Simulation summary

CaY2Te3 [Immm] | r2SCAN+rVV10 | energy above the ground-state hull: 35 meV per atom | E_coh: 4.73 eV atom⁻¹ | electronic DOS g(E_F): 0.43 per eV per atom | bare linear specific-heat coefficient γ_b: 6.12 mJ/(mol K²) | mass density: 5.62 g/cm³ | ΔE_f with SOC: -1.650 eV atom⁻¹
YCoGa5 [P4/mmm] | r2SCAN meta-GGA | EPC constant λ: 0.29 | Σλ_ν/λ for the three lowest phonon branches (ν = 1–3): 25 % | superconducting transition temperature: 0.00 K | superconducting Tc from anisotropic theory: 0.00 K | electronic specific heat coefficient γ including electron-phonon enhancement: 5.6 mJ/(K² mol of formula units) | N_↑(E_F) + N_↓(E_F): 0.26 per eV per atom [experimental value: Sommerfeld coefficient 6.643 mJ/(mol K²) (from the heat capacity, on a single crystal)]
Co2Ga2Ge [P-3m1] | PBEsol+DMFT | Sommerfeld coefficient: 9.770 mJ/(mol K²)
Ta3NbGa2B2 [P3m1] | r2SCAN meta-GGA | energy above the ground-state hull: 102 meV per atom | E_coh: 6.59 eV atom⁻¹ | electronic DOS g(E_F): 0.22 per eV per atom | bare linear specific-heat coefficient γ_b: 4.08 mJ/(mol K²) | mass density: 11.09 g/cm³ | ΔE_f with SOC: -0.546 eV atom⁻¹
amorphous GeSbTe (atomic ratio Ge:Sb:Te = 34:31:35) | r2SCAN+rVV10 (remark: a learned potential made the glass) | vibrational entropy at room temperature: 5.45 k_B per atom | ZPVE: 21.4 meV per atom
WCr2Rh9 [R3m] | r2SCAN meta-GGA | energy above the ground-state hull: 20 meV per atom | E_coh: 5.50 eV atom⁻¹ | electronic DOS g(E_F): 0.87 per eV per atom | bare linear specific-heat coefficient γ_b: 24.6 mJ/(mol K²) | mass density: 12.22 g/cm³ | ΔE_f with SOC: -0.173 eV atom⁻¹
V3Rh3Pd2 [Immm] | r2SCAN meta-GGA | energy above the ground-state hull: 51 meV per atom | E_coh: 5.16 eV atom⁻¹ | electronic DOS g(E_F): 0.81 per eV per atom | bare linear specific-heat coefficient γ_b: 15.20 mJ/(mol K²) | mass density: 10.13 g/cm³
NiInHfS3 [P-1] | r2SCAN meta-GGA | energy above the ground-state hull: 105 meV per atom | E_coh: 4.78 eV atom⁻¹ | electronic DOS g(E_F): 0.18 per eV per atom | bare linear specific-heat coefficient γ_b: 2.64 mJ/(mol K²) | mass density: 6.01 g/cm³ | ΔE_f with SOC: -1.061 eV atom⁻¹
Co4Pt [I4/m] | PBEsol+DMFT | Sommerfeld coefficient: 67.80 mJ/(mol K²)
YbCuPb [P6_3/mmc] | r2SCAN meta-GGA | energy above the ground-state hull: 51 meV per atom | E_coh: 3.29 eV atom⁻¹ | electronic DOS g(E_F): 0.80 per eV per atom | bare linear specific-heat coefficient γ_b: 5.67 mJ/(mol K²) | mass density: 10.91 g/cm³ | ΔE_f with SOC: -0.401 eV atom⁻¹
U6CN5 [C2/m] | r2SCAN meta-GGA | energy above the ground-state hull: 3 meV per atom | E_coh: 6.67 eV atom⁻¹ | electronic DOS g(E_F): 0.65 per eV per atom | bare linear specific-heat coefficient γ_b: 18.4 mJ/(mol K²) | mass density: 13.95 g/cm³ | ΔE_f with SOC: -1.358 eV atom⁻¹
YRh4In3 [P4/mmm] | r2SCAN meta-GGA | energy above the ground-state hull: 0.0 meV per atom | E_coh: 4.82 eV atom⁻¹ | electronic DOS g(E_F): 0.23 per eV per atom | bare linear specific-heat coefficient γ_b: 4.40 mJ/(mol K²) | mass density: 10.21 g/cm³
NiV2Te2O10 [P-1] | r2SCAN+U | phonon entropy S_ph(50 K): 16 J/(mol K) | phonon entropy S_ph(100 K): 66 J/(mol K) | phonon entropy S_ph(200 K): 180 J/(mol K) | phonon entropy S_ph(298 K): 279 J/(mol K) | phonon entropy S_ph(600 K): 499 J/(mol K) | phonon entropy S_ph(1000 K): 680 J/(mol K)
half-Heusler TiIrSb [F-43m] | DFT (PBEsol) | average linear thermal expansion coefficient at room temperature: 6.455 ppm/°C | Grüneisen parameter at room temperature: 1.651 | isobaric heat capacity at room temperature: 70.41 J/(mol K) | entropy at 298.15 K: 93.84 J/(mol K)
CrNbO4 [P21212] | a learned potential, harmonic, on a structure that the potential relaxed and DFT didn't | upper-to-lower edge frequency ratio of the lowest phonon band gap (machine-learning potential, 1 if no gap): 1 | ZPE (MLIP): 74.6 meV per atom | S_vib (298 K, MLIP): 94.8 J/(mol K)
Ni3Rh3Zn [R-3] | r2SCAN meta-GGA | energy above the ground-state hull: 69 meV per atom | E_coh: 4.59 eV atom⁻¹ | electronic DOS g(E_F): 0.87 per eV per atom | bare linear specific-heat coefficient γ_b: 14.35 mJ/(mol K²) | mass density: 10.48 g/cm³
SrBiFeTiO6 [R3] | r2SCAN+U | phonon entropy S_ph(50 K): 18 J/(mol K) | phonon entropy S_ph(100 K): 61 J/(mol K) | phonon entropy S_ph(200 K): 149 J/(mol K) | phonon entropy S_ph(298 K): 222 J/(mol K) | phonon entropy S_ph(600 K): 376 J/(mol K) | phonon entropy S_ph(1000 K): 499 J/(mol K)
Nb2Sn [Fmmm] | PBEsol+DMFT | Sommerfeld coefficient: 3.855 mJ/(mol K²)
PdAuSnBi [P3m1], (11-20) slab, 8.6 Å film | PBEsol+DMFT | Sommerfeld coefficient: 5.036 mJ/(mol K²)
CeNiP [P6_3/mmc] | r2SCAN meta-GGA | energy above the ground-state hull: 7 meV per atom | E_coh: 5.27 eV atom⁻¹ | electronic DOS g(E_F): 0.74 per eV per atom | bare linear specific-heat coefficient γ_b: 5.25 mJ/(mol K²) | mass density: 7.08 g/cm³
Gd3Ga5O12 [Ia-3d] | r2SCAN meta-GGA | phonon entropy S_ph(50 K): 22 J/(mol K) | phonon entropy S_ph(100 K): 90 J/(mol K) | phonon entropy S_ph(200 K): 246 J/(mol K) | phonon entropy S_ph(298 K): 384 J/(mol K) | phonon entropy S_ph(600 K): 686 J/(mol K) | phonon entropy S_ph(1000 K): 928 J/(mol K)
NiAs-type AlP [P63/mmc] | r2SCAN meta-GGA | phonon entropy S_ph(50 K): 1.6 J/(mol K) | phonon entropy S_ph(100 K): 9.4 J/(mol K) | phonon entropy S_ph(200 K): 29.6 J/(mol K) | phonon entropy S_ph(298 K): 45.8 J/(mol K) | phonon entropy S_ph(600 K): 78.2 J/(mol K) | phonon entropy S_ph(1000 K): 103.2 J/(mol K) [experimental value: AlP (F-43m): standard entropy 11.3 cal/(mol K) (298 K)]
BaAu2SnS4 [I222] | r2SCAN+rVV10 | isochoric heat capacity C_V at T = 50 K: 83.2 J/(mol K) | isochoric heat capacity C_V at T = 100 K: 128.0 J/(mol K) | isochoric heat capacity C_V at T = 200 K: 170.4 J/(mol K) | isochoric heat capacity C_V at T = 298 K: 184.8 J/(mol K) | isochoric heat capacity C_V at T = 600 K: 196.0 J/(mol K) | isochoric heat capacity C_V at T = 1000 K: 198.4 J/(mol K)
Dy2CuO4 [I4/mmm] | PBEsol+DMFT | Sommerfeld coefficient: 3.738 mJ/(mol K²)
VGaRu2 [P4/mmm] | PBEsol+DMFT | Sommerfeld coefficient: 4.720 mJ/(mol K²)
Rb2PtF6 [P-3m1] | r2SCAN meta-GGA | isochoric heat capacity C_V at T = 50 K: 68.4 J/(mol K) | isochoric heat capacity C_V at T = 100 K: 119.7 J/(mol K) | isochoric heat capacity C_V at T = 200 K: 170.1 J/(mol K) | isochoric heat capacity C_V at T = 298 K: 192.6 J/(mol K) | isochoric heat capacity C_V at T = 600 K: 215.1 J/(mol K) | isochoric heat capacity C_V at T = 1000 K: 220.5 J/(mol K)
Ba3Ta4O12 [Im-3m] | r2SCAN meta-GGA | energy above the ground-state hull: 26 meV per atom | E_coh: 7.00 eV atom⁻¹ | electronic DOS g(E_F): 0.18 per eV per atom | bare linear specific-heat coefficient γ_b: 8.2 mJ/(mol K²) | mass density: 8.33 g/cm³ | ΔE_f with SOC: -3.205 eV atom⁻¹
SrLa2Ni [R3m] | r2SCAN meta-GGA | energy above the ground-state hull: 72 meV per atom | E_coh: 3.66 eV atom⁻¹ | electronic DOS g(E_F): 0.96 per eV per atom | bare linear specific-heat coefficient γ_b: 9.08 mJ/(mol K²) | mass density: 4.64 g/cm³
ScGa2Ge [P4/mmm] | r2SCAN meta-GGA | energy above the ground-state hull: 61 meV per atom | E_coh: 3.83 eV atom⁻¹ | electronic DOS g(E_F): 0.36 per eV per atom | bare linear specific-heat coefficient γ_b: 3.36 mJ/(mol K²) | mass density: 6.15 g/cm³
Sc3MgRu2 [P4/mmm] | r2SCAN meta-GGA | energy above the ground-state hull: 0.0 meV per atom | E_coh: 4.89 eV atom⁻¹ | electronic DOS g(E_F): 0.60 per eV per atom | bare linear specific-heat coefficient γ_b: 8.52 mJ/(mol K²) | mass density: 5.29 g/cm³
Y2Zn2Si3 [Cmcm] | r2SCAN meta-GGA | energy above the ground-state hull: 96 meV per atom | E_coh: 4.13 eV atom⁻¹ | electronic DOS g(E_F): 0.15 per eV per atom | bare linear specific-heat coefficient γ_b: 2.45 mJ/(mol K²) | mass density: 5.11 g/cm³
Sr4Dy2NiAl2O11 [C2/m] | first-order quasi-harmonic phonons in HSE06 (with r2SCAN's k-mesh correction) | coefficient of linear thermal expansion α_L at room temperature, averaged over directions (HSE06 hybrid functional): 10.9 ppm/°C | average linear CTE (300–1000 K, HSE06): 12.3 ppm/°C | mode-averaged Gruneisen parameter ⟨γ⟩ from HSE06 at room temperature: 1.71 | HSE06 thermal pressure coefficient at room temperature: 4.48 MPa/K | Reuss bulk modulus B_R at room temperature (HSE06): 132.4 GPa | constant-pressure heat capacity C_p at room temperature (HSE06): 404 J/(mol K)